Measured properties

formula, source, unit-cell volume
"Ce5NiGe2 (P4/nnc, 32 atoms per cell, diffraction)", experimental, "889.1 Å³, or 27.78 Å³ per atom"
"BeO (wurtzite, P63mc, 4 atoms per cell)", experimental, "27.61 Å³, or 6.90 Å³ per atom"
"KAsO2 (Pbcm, 16 atoms per cell, crystal structure determination)", experimental, "288.4 Å³, or 18.03 Å³ per atom"
"MnTiO3 (ilmenite, R-3, hexagonal axes, Z = 6, ceramic, 300 K, hexagonal setting, powder XRD)", experimental, "326.2 Å³, or 10.87 Å³ per atom"
"YbS (Fm-3m, Z = 4, diffraction)", experimental, "183 Å³, or 22.87 Å³ per atom"
"Ba3CoRu2O9 (Cmcm, 60 atoms per cell, 2 K, neutron powder diffraction)", experimental, "802.7 Å³, or 13.38 Å³ per atom"
"U2BiN2 (I4/mmm, Z = 2, diffraction)", experimental, "193.7 Å³, or 19.37 Å³ per atom"
"Zr(FeGe)6 (P6/mmm, Z = 1, 300 K, powder neutron diffraction)", experimental, "177.5 Å³, or 13.66 Å³ per atom"
"Li4Pr3Ge4 (Immm, Z = 2, 200 K, diffraction)", experimental, "448 Å³, or 20.36 Å³ per atom"
"Au2Pb (C15 (Cu2Mg type), Fd-3m, 24 atoms per cell)", experimental, "494.9 Å³, or 20.62 Å³ per atom"
"SrMnBi2 (I4/mmm, 16 atoms per cell)", experimental, "485.2 Å³, or 30.32 Å³ per atom"
"NH4F (wurtzite, P63mc, Z = 2, 298 K)", experimental, "122.3 Å³, or 10.19 Å³ per atom"
"ErSeClO3 (Pnma, 24 atoms per cell, diffraction)", experimental, "436.9 Å³, or 18.20 Å³ per atom"
"GaSb (zinc blende, F-43m, Z = 4)", experimental, "229 Å³, or 28.62 Å³ per atom"
"Mg3BH3O3F3 (P63/m, Z = 2, diffraction)", experimental, "210.9 Å³, or 8.11 Å³ per atom"
"CeB2C2 (P4/mbm, 10 atoms per cell, diffraction)", experimental, "111.9 Å³, or 11.19 Å³ per atom"